Calculated properties

At the DFT (r2SCAN) level, Si3P2 (space group P3m1) shows an electron effective mass m* of 0.40 m_e. At the DFT (r2SCAN) level, AcAu2In (space group Fm-3m, #225) shows a bandwidth of hyperbolic dispersion of 0.00 eV, a CIE 1976 a,b chroma of 25, a lightness L* of 84, an a* of 0.00, a yellowness (b*) of 25 and a minimum principal-axis plasma energy ħω_p,min of 6.01 eV. According to a learned potential, which relaxed it where DFT didn't, LiAgVO4 (space group I212121, #24) has a volume from machine-learning force field relaxation without DFT refinement of 11.40 Å³/atom, a formation energy of the structure optimised solely with a machine-learnt potential of -1.696 eV/atom and a MLIP E_hull (MLIP-relaxed structure) of 108 meV/atom. At the r²SCAN+U+rVV10 level, CsY5CoI8 (space group P4/m) shows a magnetic moment of 0.0 μB per atom. Measurements on Mg (P63/mmc) find a Poisson's ratio of 0.291 (293 K, isotropic aggregate). Measurements on Mg (P63/mmc) at ambient pressure find a longitudinal speed of sound of 5.77 km/s (drawn, annealed), a transverse speed of sound of 3163 m/s (293 K) and a Debye temperature of 406 K. Measurements on Mg (hexagonal, P63/mmc) at ambient pressure find a C44 of 17 GPa (single crystal, 298 K, adiabatic). According to PET-OMAD-S (machine-learned potential), hcp magnesium metal (space group P63/mmc, #194) (under 1 GPa pressure) has an elastic constant C44 of 19.98 GPa, a ν_VRH of 0.271, a longitudinal sound speed in the polycrystalline material of 6.059 km/s, a shear sound speed (polycrystalline) of 3.394 km/s and a Debye temperature ΘD from the average sound velocity of 402.5 K. At the DFT (PBE) level, Sc4AuTe2 (space group I4/mcm, #140) shows a maximum on-site magnetic moment of 0.35 μB, a saturation magnetisation μ_0M_s of 0.16 T, a magnitude of the spin polarisation P at the Fermi energy of 43 % and an energy advantage of parallel spin alignment over the best alternative arrangement of 1.2 meV per magnetic atom. According to phonons alone in PBEsol, at 300 K, LuRhIn5 (space group P4/mmm, #123) has an electron λ_mfp(300 K) of 11.2 nm. At the DFT (PBEsol) level, a neutral nitrogen vacancy defect (VN) (next to 6 Sc) in ordered Sc0.75Al0.25N (space group R-3m, #166) (32 atoms/cell) shows an average outward displacement of the defect's nearest neighbors of 0.057 angstrom and a maximum host-atom displacement of 0.061 angstrom. According to DFT (PBE), Al substituting for Sn (next to 2 Au and 4 Cu) in AuCu3Sn4 (space group P2/m) (1 in 16) has a substitution energy of -0.1 eV. In experiments on FeNi3 (Cu3Au (L1_2) type, ordered, Pm-3m), the saturation magnetisation is 1.265 T (298 K). In experiments on FeNi3 (Pm-3m), the ordered moment is 2.75 μB (for Fe, neutron diffraction). At the DFT (r2SCAN) level, FeNi3 (space group R-3m, #166) shows a maximum on-site magnetic moment of 3.18 μB, a saturation magnetisation μ_0M_s of 1.41 T, a magnitude of the spin polarisation P at the Fermi energy of 52 % and an energy advantage of parallel spin alignment over the best alternative arrangement of 69 meV per magnetic atom. At the DFT (r2SCAN) level, Ti3TaIn2C2 (space group P3m1, #156) shows a formation energy from the elements of -0.7 eV/atom. At the DFT (r2SCAN) level, KLu2Zn4Ge2 (space group P-3m1, #164) shows a magnetic moment of 0.0 μB per atom. As measured, Fe2O3 (trigonal, R-3c) has a density of 5240 kg/m³ (293 K). At the r²SCAN+U level, iron sesquioxide (space group Cc, #9) shows a density of 3.50 g/cm³ and an energy above the convex hull of competing phases of 167 meV/atom. At the r²SCAN+rVV10 level, Rb2AgFeBr6 (space group I4/m) shows a volume per atom of 30 Å³/atom. According to DFT (r2SCAN), Ca3Al6(BO3)8 (space group R3) has a magnetic moment of 0.0 μB per atom. According to Boltzmann equation in PET-MAD, on a structure that the potential relaxed and DFT didn't, Fe2RuTe6 (space group Pnnm, #58) (temperature: 300) has a coherence fraction κC/κL at 300 K (MLIP, BTE) of 2 %, a fraction of the scattering of heat-carrying phonons arising from four-phonon (4ph) processes at 300 K in a Boltzmann transport calculation with a machine learning interatomic potential (MLIP) of 3 %, a phonon MFP at 50% of cumulative κL at 300 K from the Boltzmann transport equation with an MLIP of 73.5 nm, a lattice thermal conductivity along the a axis at 300 K from the Boltzmann transport equation with a machine learning interatomic potential of 13.60 W/m·K, a phononic thermal conductivity κph parallel to the crystallographic b axis at 300 K from the BTE with a machine learning potential (MLP) of 13.15 W/m·K and a MLIP-based BTE lattice thermal conductivity along c at 300 K of 10.93 W/m·K. At the DFT (r2SCAN) level, Mo3AlSi5 (space group C2, #5) shows a magnetic moment of 0.0 μB per atom. As measured, NaAlSi3O8 (P-1) has a density of 2.62 g/cm³ (high-temperature albite). At the hybrid DFT (HSE06) level, albite NaAlSi3O8 shows a theoretical direct gap Eg^dir of 6.90 eV, a density of 2.58 g/cm³ and an energy above the convex hull of competing phases of -11 meV/atom. At the r²SCAN+U level, Li5Ni2Fe2O10 (space group C2, #5) shows a density of 4.19 g/cm³ and an energy above the convex hull of competing phases of 63 meV/atom. In experiments on TaB2 (P6/mmm), the resistivity is 14 μΩ cm (295 K, handbook value). At the DFT (r2SCAN) level, hexagonal tantalum diboride shows a room-temperature resistivity of 12 uOhm cm. At the DFT (r2SCAN) level, ThMnC2 (space group Amm2, #38) shows a density of 9.22 g/cm³, a cohesive energy of the solid of 6.40 eV/atom and a N(EF) of 0.119 per eV per atom. Experimentally, Ag (Fm-3m) has a bulk modulus of 102 GPa (cubic, 298 K, adiabatic). According to DFT (PBEsol), elemental silver has a bulk modulus B of 121 GPa. At the DFT-LDA level, LiCa2Pd2 (space group Immm, #71) (compare: mixture) shows a theoretical Eg (LDA) of 0.00 eV. At the AMSET (r²SCAN's bands fitted to HSE06's, with spin-orbit coupling) level, 2H-LiNbS2 (space group P63/mmc) (temperature: 300, bands: hse06, carriers: holes, doping: 19) shows a S (AMSET, p = 10¹⁹ cm⁻³, T = 300 K) of 216 μV/K.